CsMnBi (space group P4/nmm) was studied in r2SCAN+rVV10 (remark: without LO-TO splitting), where its ω_max(Γ) equals 173 1/cm.
monoclinic ZrSe2Br2 (space group C2/m) (-3.6% (001) biaxial strain) was studied in MACE-MPA-0+D3(BJ) (machine-learned potential) (remark: doubtful: it relaxed to a cell whose proportions differ from the given one's by over 8%; without LO-TO splitting), where its ω_max(Γ) equals 286 1/cm.
In experiments on BeSe (F-43m), the highest zone-centre phonon is 501 cm⁻¹ (film, Raman scattering). Within SevenNet-l3i5 (machine-learned potential), zincblende BeSe (space group F-43m) (remark: without LO-TO splitting) is found to have an ω_max(Γ) of 474 1/cm.
Within DFT-LDA, In2Al3P5 (space group I-4m2) (remark: without LO-TO splitting) is found to have an ω_max(Γ) of 450 1/cm.
Within PET-OMat-S (machine-learned potential), cubic BaY2O4 (space group Fd-3m) (remark: without LO-TO splitting) is found to have an ω_max(Γ) of 540 1/cm.
Within r²SCAN, monoclinic Lu2Ti2O7 (space group C2/m) (remark: without LO-TO splitting) is found to have an ω_max(Γ) of 857 1/cm.
Within SevenNet-l3i5 (machine-learned potential), tetragonal ordered Pt5Al0.5Ga0.5As (space group I4/mmm) (remark: without LO-TO splitting) is found to have an ω_max(Γ) of 237 1/cm.
Within PET-OMat-S+D3(BJ) (machine-learned potential), C3H5N5 (space group P21/c) (at 4 GPa) (remark: without LO-TO splitting) is found to have an ω_max(Γ) of 3117 1/cm.
Within r2SCAN+D3(BJ), orthorhombic ZnBiI (space group Cmcm) (remark: without LO-TO splitting) is found to have an ω_max(Γ) of 192 1/cm.
Within EAM (force field), rhombohedral Ag2Cu3 (space group R-3m) (remark: without LO-TO splitting) is found to have an ω_max(Γ) of 301 1/cm.
Within GGA-PBEsol, tetragonal ordered Cd0.75Zn0.25Se (space group I-42m) (remark: without LO-TO splitting) is found to have an ω_max(Γ) of 206 1/cm.
hexagonal ordered GaTe0.5Se0.5 (space group P-6m2) was studied in vdW-DF2 (remark: without LO-TO splitting), where its ω_max(Γ) equals 257 1/cm.